Simulation summary

According to r2SCAN meta-GGA, Lu2O3 (R-3c) has a vibrational free energy at 50 K of 56 meV atom⁻¹, a vibrational free energy at 100 K of 54 meV atom⁻¹, a vibrational free energy at 200 K of 43 meV atom⁻¹, a vibrational free energy at 298 K of 23 meV atom⁻¹, a vibrational free energy at 600 K of -75 meV atom⁻¹ and a vibrational free energy at 1000 K of -262 meV atom⁻¹.

According to r2SCAN meta-GGA, Hf3InP (Cmcm) has an imaginary part of the dielectric constant due to interband transitions at 3 eV of 12 and an imaginary part of the dielectric constant due to interband transitions at 5 eV of 10.

According to r2SCAN meta-GGA, BaIn2F8 (C2/m) has a Ba 5p orbital occupancy per atom of 5.9, a Ba 5p-band center vs. VBM (occupied states) of -8.41 eV, an In 5s orbital occupancy per atom of 0.4, an In 5s-band center vs. VBM (occupied states) of -4.44 eV, an In 5p orbital occupancy per atom of 0.5 and an In 5p-band center vs. VBM (occupied states) of -2.88 eV.

At the r2SCAN meta-GGA level, rock-salt CoO shows a mean atomic volume of 9.5 A^3/atom. Measurements on it find a volume of 9.65 Å³/atom (diffraction).

According to r2SCAN+rVV10, amorphous Sb–Te–Se (40 at.% Sb, 8 at.% Te and 52 at.% Se) (remark: a learned potential made the glass; this method failed its lab check; its conductivities tend to be low) has a κAF at 100 K of 0.159 W/(m K), a κAF at 150 K of 0.171 W/(m K), a κAF at 200 K of 0.175 W/(m K), a κAF at 250 K of 0.177 W/(m K), a κAF at 400 K of 0.180 W/(m K) and a κAF at 500 K of 0.181 W/(m K).

According to evGW0@r2SCAN, Ag2CdGeTe2Se2 (C2) has a calculated lowest direct bandgap of 0.580 eV.

According to r2SCAN meta-GGA, BaSi2As2 (P42mc) has a hole Fröhlich polaron binding energy of 8 meV and a Fröhlich polaron binding energy Ep (electron) of 14 meV.

At the r2SCAN+rVV10 shifted to the HSE06 gap level, Rb2Pa2NpSe6 (C2/m) shows a calculated absorption onset relative to the band gap of 0.05 eV, a threshold energy for direct absorption of 10 per micrometer of 0.64 eV, an absorption coefficient at 589 nm from direct transitions of 9.8 per μm and a photovoltaic efficiency limit of a 0.5 μm film from direct optical transitions of 6.2 %.

According to r2SCAN meta-GGA, Ni5Sb (Cmmm) has a nearest-neighbour spacing d(Ni–Ni) of 2.46 angstrom and a dNN(Ni–Sb) of 2.58 angstrom.

According to r2SCAN+rVV10, ordered Sr0.5Ca0.5Cu (R3m) has a calculated single-layer band gap of 0.00 eV.

At the r2SCAN meta-GGA level, Ni2ZnIn2 (P-3m1) shows a ΔHf of -0.21 eV atom⁻¹.

At the PET-MAD-S 1.6 (machine-learned potential) level, KTlH2I4 (I422) shows a frequency of the lowest Γ-point optical mode (negative values denote imaginary frequencies) of 21.95 1/cm.